DFT results

| compound | symmetry | system | observed | theory | result |
|---|---|---|---|---|---|
| TaKO3 | Pm-3m, No. 221 | +2% axial strain in the [111] direction | unstrained TaKO3 (Pm-3m): a = 3.989 Å (single crystal); unstrained TaKO3 (cubic perovskite, Pm-3m): density 7.022 g/cm³ (calculated from crystal structure) | DFT (r2SCAN) | lattice constant a 4.002 Å; density 6.945 g/cm³; mean distance to the nearest neighbour 2.162 Å; shortest distance from Ta to its first shell of neighbours 2.001 Å; longest distance from Ta to its first shell of neighbours 2.001 Å; mean transverse strain -0.549 % |
| Rh2MgCaN2 | P4/mmm, No. 123 | - | - | DFT (r2SCAN) | lattice constant a 3.375 Å; lattice constant c 3.778 Å; density 5.755 g/cm³; mean distance to the nearest neighbour 2.055 Å; mean distance from Ca to its 4 nearest neighbours 2.386 Å; mean distance from Mg to its 4 nearest neighbours 2.386 Å |
| alpha-Ti3SiC2 | - | - | a = 3.066 Å (powder, X-ray diffraction) | LAK | lattice constant a 3.083 Å; lattice constant c 17.756 Å |
| ZnBa2SeO6 | Fm-3m, No. 225 | - | - | hybrid DFT (HSE06) | lattice constant a 7.959 Å; density 6.786 g/cm³; mean distance to the nearest neighbour 2.052 Å; mean distance from Ba to its 12 nearest neighbours 2.819 Å |